DFT results

At the GGA-PBEsol level, NaAg₂AlCl₆ [R3] (+1.6% isotropic strain within the (10-10) plane) shows a calculated band gap of 2.47 eV. According to r²SCAN, Au₃GaSn₂ [I4/mmm] has a field gradient Vzz (Ga) of -6.78 ×10²¹ V/m², a field gradient's asymmetry (Ga) of 0.00, a quadrupole coupling size (Ga) of 28.0 MHz, a highest NQR line (Ga) of 14.0 MHz, a field gradient Vzz (Sn) of -0.63 ×10²¹ V/m² and a field gradient's asymmetry (Sn) of 0.00. At the r²SCAN level, ZrVAs [I4/mmm] shows a reflectance (450 nm) of 54 %, a reflectance (550 nm) of 56 %, a reflectance (633 nm) of 55 % and a reflectance (650 nm) of 55 %. According to r²SCAN, Rh₄Ge₃As [Pm] has an interband ε2 (3 eV) of 16 and an interband ε2 (5 eV) of 13. At the r²SCAN level, YPdPt₄ [F-43m] shows a mean Bader basin volume (Y) of 13.7 Å³, a mean Bader basin volume (Pd) of 18.2 Å³ and a mean Bader basin volume (Pt) of 18.2 Å³. According to r²SCAN, the O 1s photoelectron line of H-type La₂Si₂O₇ (reference: IrO2, in space group 136) has a binding energy from the valence band top of 528.48 eV, a binding energy shift of -1.52 eV, an initial state part of the shift of -3.80 eV and a screening part of the shift of 2.28 eV. At the optB88-vdW level, a neutral Y-on-Sr antisite (Y_Sr) in SrY₃In₄ [P4/mmm] (supercell size: 32 atoms) shows a density of states within about 0.4 eV of the Fermi level of 0.638 states/eV per atom. At the r²SCAN level, CeIrGe [Pnma] shows an absorption of a small sphere in water (400 to 700 nm) of 14 μm²/μm³ and an absorption of a small sphere in water (700 to 1350 nm) of 4.9 μm²/μm³. At the r²SCAN level, Cr₂S₃ [P2₁/m] (at T = 300 K) shows a frequency below which heat is carried (50%) of 77 cm-1 and a frequency below which heat is carried (90%) of 157 cm-1. At the HSE06 with spin–orbit coupling level, p-type transport in LaCuSi [P6₃/mmc] shows a Seebeck coefficient at 900 K (doping 1e+18 per cm³) of -31 μV/K, a Seebeck coefficient at 900 K (doping 1e+19 per cm³) of -31 μV/K and a Seebeck coefficient at 900 K (doping 1e+20 per cm³) of -30 μV/K. At the r²SCAN level, AgSbF₆ [P-31c] shows a mean Bader charge (Ag) of 0.88 e, a mean Bader charge (Sb) of 3.39 e and a mean Bader charge (F) of -0.71 e. According to r²SCAN, Rh₆IrGa [P4/mmm] has an electrons per atom (filled shells, Rh 4d) of 8.2, a band centre from the Fermi level (filled shells, Rh 4d) of -3.02 eV, an electrons per atom (filled shells, Ir 5d) of 7.7, a band centre from the Fermi level (filled shells, Ir 5d) of -3.85 eV, an electrons per atom (filled shells, Ga 4s) of 1.2 and a band centre from the Fermi level (filled shells, Ga 4s) of -7.38 eV. At the r2SCAN with spin–orbit coupling level, V₃Au₂ [I4/mmm] shows an orbital moments (spins along c, Au) of 0.003 μB. According to r²SCAN, Sr₆Pd₃Pt [P2₁/m] has a nearest neighbours (Pd–Pd) of 2.81 Å, a nearest neighbours (Pd–Pt) of 2.88 Å and a nearest neighbours (Sr–Pd) of 3.01 Å. According to r²SCAN, h-TiAl₂ (under an applied pressure of 3 GPa) has a volume of 15.3 Å³ per atom. Experiment gives TiAl2 (Cmmm) at ambient pressure a volume of 16.09 Å³/atom (diffraction). According to r²SCAN, zinc-blende BePo [F-43m] has a lattice thermal conductivity in its best direction at 300 K by the Boltzmann equation in r2SCAN of 48.73 W/(m K).